Computed values

calcite-type ScBO3 in R-3c, at 300 K
functional: DFT-r2SCAN
third- to second-order force ratio F_3/F_2 in percent at classical thermal displacements: 14
4ph percentage of the scattering rate of heat-carrying modes: 5
Wigner coherence term as a percentage of total κ_L: 2

BeLiAgGeS4 in I-4
functional: DFT-PBEsol
stiffness matrix element C33: 96.55 GPa
stiffness matrix element C44: 28.05 GPa
Poisson's ratio (Voigt–Reuss–Hill average): 0.318
longitudinal sound velocity v_l (polycrystalline): 5.182 km s⁻¹
transverse elastic wave velocity in the polycrystal: 2.680 km s⁻¹
Θ_D (elastic): 337.6 K

W2ReS3Se3 in Cm
functional: r²SCAN+D3(BJ)
formation enthalpy: -0.62 eV atom⁻¹

MnCoAl12 in Amm2, (011) slab, Al-terminated, with 2 Al, 2 Al, Al and Mn beneath and, on the other side, Al-terminated, with 2 Al, 2 Al, Al and Co beneath
functional: DFT-r2SCAN
averaged surface energy E_surf: 1.27 J/m²
tensile surface stress averaged over both faces and all in-plane directions: 1.9 N/m

NiV2Te6 in C2/m
functional: r²SCAN+rVV10
principal EFG component V_zz at the Ni site: -7.72 ×10²¹ V/m²
nickel electric field gradient (EFG) asymmetry parameter: 0.26
abs(C_Q) for Ni: 30.2 MHz
highest ν_NQR(Ni): 15.3 MHz
principal EFG component V_zz at the V site: -2.63 ×10²¹ V/m²
vanadium electric field gradient (EFG) asymmetry parameter: 0.05

CsMnSeBr6 in P1
functional: r²SCAN+U+rVV10
DOS effective mass m_d* of the conduction band: 2.7 m₀
conduction-band effective DOS at 300 K: 1.1e+20 cm⁻³
separation between the lowest conduction band and the next one of the same spin: 1.51 eV
hole effective mass: 3.5 m₀
m*_DOS,h: 4.7 m₀
effective density of states in the valence band at 300 K: 2.6e+20 cm⁻³

AgAlSeTe in I2_12_12_1
functional: DFT-r2SCAN
transverse elastic wave velocity in the polycrystal: 1.825 km s⁻¹
Θ_D (elastic): 202.2 K

HfSi3C4 in R3m
functional: DFT-r2SCAN
formation enthalpy: -0.21 eV atom⁻¹

La3CuSiSe7 in P6_3, F-for-Se substitution, multiplicity 6, Wyckoff letter c, fractional position 0.11, 0.58, 0.73
functional: DFT-HSE06
(+/-) defect level above the top of the valence band: 1.88 eV
(+/-) defect level below the bottom of the conduction band: 0.39 eV

PdBiSb in P4/nmm
functional: r²SCAN+rVV10
Sb 5s orbital occupancy per atom: 1.8
occupied Sb 5s band center relative to the Fermi level: -9.29 eV
Sb 5p orbital occupancy per atom: 3.2
occupied Sb 5p band center relative to the Fermi level: -3.55 eV

SrZn5 in Pnma
functional: DFT-r2SCAN
interband imaginary permittivity ε″ at 0.5 eV: 77
interband imaginary permittivity ε″ at 0.75 eV: 42
interband imaginary permittivity ε″ at 1 eV: 33
interband imaginary permittivity ε″ at 1.25 eV: 28
interband imaginary permittivity ε″ at 1.5 eV: 25
interband imaginary permittivity ε″ at 2 eV: 28

NaLiReCl6 in P-31c
functional: DFT-r2SCAN
principal EFG component V_zz at the Na site: -0.192 ×10²¹ V/m²
sodium electric field gradient (EFG) asymmetry parameter: 0.01
abs(C_Q) for Na: 0.482 MHz
highest ν_NQR(Na): 0.241 MHz
principal EFG component V_zz at the Li site: 0.012 ×10²¹ V/m²
lithium electric field gradient (EFG) asymmetry parameter: 0.03

LiMnIn4S8 in Cm
functional: DFT-HSE06
calculated band-gap energy: 0.67 eV

Yb3AuIn3Ge2 in P-62m
functional: DFT-r2SCAN
electronic density of states N(E_F) with SO coupling: 0.94 per eV per atom

Pt2Si in Fm-3m
functional: DFT-PBEsol
atomic volume: 15.2 Å^3/atom
measured: Pt2Si (I4/mmm): volume = 15.49 Å³/atom (diffraction)

Sr2AgNpO6 in C2/m
functional: DFT-r2SCAN
formation enthalpy: -2.62 eV atom⁻¹

In2CrTe4 in P-3m1
functional: r²SCAN+rVV10
remark: without LO-TO splitting
highest phonon wavenumber at q = 0 (without LO–TO splitting): 194 cm-1

TaNbSi2As2 in P4mm, (100) slab, TaSiAs-terminated, with NbSiAs beneath
functional: DFT-r2SCAN
work function: 4.54 eV

non-crystalline Y0.38Zn0.36Si0.26O1.45
functional: r²SCAN+rVV10
remark: a learned potential made the glass
electronic dielectric constant: 3.39
static dielectric constant (electronic + ionic): 12.7

PdPt2Ga6 in P-3m1
functional: DFT-r2SCAN
atomic volume: 17.4 Å^3/atom

manganese(III) sulfide in R-3
functional: DFT-r2SCAN
atomic volume: 18.4 Å^3/atom

C34H26O4 in P-1
functional: r²SCAN + spin-orbit coupling
valence-band spin-splitting energy: 0.00 meV
valence-band linear Rashba/Dresselhaus spin-splitting coefficient: 0.00 eV Å
spin splitting Δ_CB: 0.00 meV
CB spin-splitting coefficient α: 0.00 eV Å

LiSc2AuO2Te2 in P-4m2
functional: DFT-PBEsol
bulk modulus: 81 GPa

zinc-blende boron phosphide
functional: r²SCANh
remark: without LO-TO splitting
highest phonon wavenumber at q = 0 (without LO–TO splitting): 833 cm-1
measured: highest zone-centre phonon = 794 cm⁻¹ (zinc blende, 300 K, Raman scattering)